1. rhombohedral Al3GaP3As (R3m), uniaxially strained by -1.2% along [0001]: DFT-LDA calculated electronic band gap 1.27 eV
2. orthorhombic TiNaCsO3 (Cmcm): HSE06 hybrid DFT net magnetic moment μ 0.00 μ_B/atom
3. rhombohedral SnCsAsF6 (R3m): r2SCAN meta-GGA ρ 3.43 g/cm^3, energy relative to the most stable decomposition products 108 meV/atom, cohesive energy per atom 3.83 eV atom⁻¹
4. orthorhombic BeCo2Ge2 (Pnma): r2SCAN meta-GGA ρ 7.84 g/cm^3, energy relative to the most stable decomposition products 82 meV/atom, cohesive energy per atom 4.27 eV atom⁻¹, N(E_F) 0.44 per eV per atom
5. Y2AsTe3 (P-4m2): PBEsol with the coupling to phonons Sommerfeld constant γ 2.71 mJ/(mol K²)
6. Nb3W2Mo (P3m1), (11-20) surface, 9.1 Å film: DFT (PBE) surface energy 2.62 J/m2
7. monoclinic TaHgF6 (C2/m): HSE06 hybrid DFT static dielectric constant κ 6.2
8. hexagonal BiSeI (P63mc): HSE06+D3 calculated electronic band gap 1.97 eV [experimental value: BiSeI (Pnma): band gap = 1.29 eV (powder, diffuse reflectance)]
9. rhombohedral KAlS2O8 (R-3): r2SCAN meta-GGA ΔE_f -2.06 eV atom⁻¹
10. sphalerite (ZnS): DFT (PBE) static dielectric constant κ 9.4 [experimental value: static permittivity = 8.1 (zincblende)]
11. kappa-Co3AlC (Pm-3m): r2SCAN meta-GGA ρ 6.97 g/cm^3, energy relative to the most stable decomposition products 112 meV/atom, cohesive energy per atom 5.18 eV atom⁻¹, N(E_F) 0.35 per eV per atom
12. Li4Hg (I4/m): r2SCAN meta-GGA net magnetic moment μ 0.00 μ_B/atom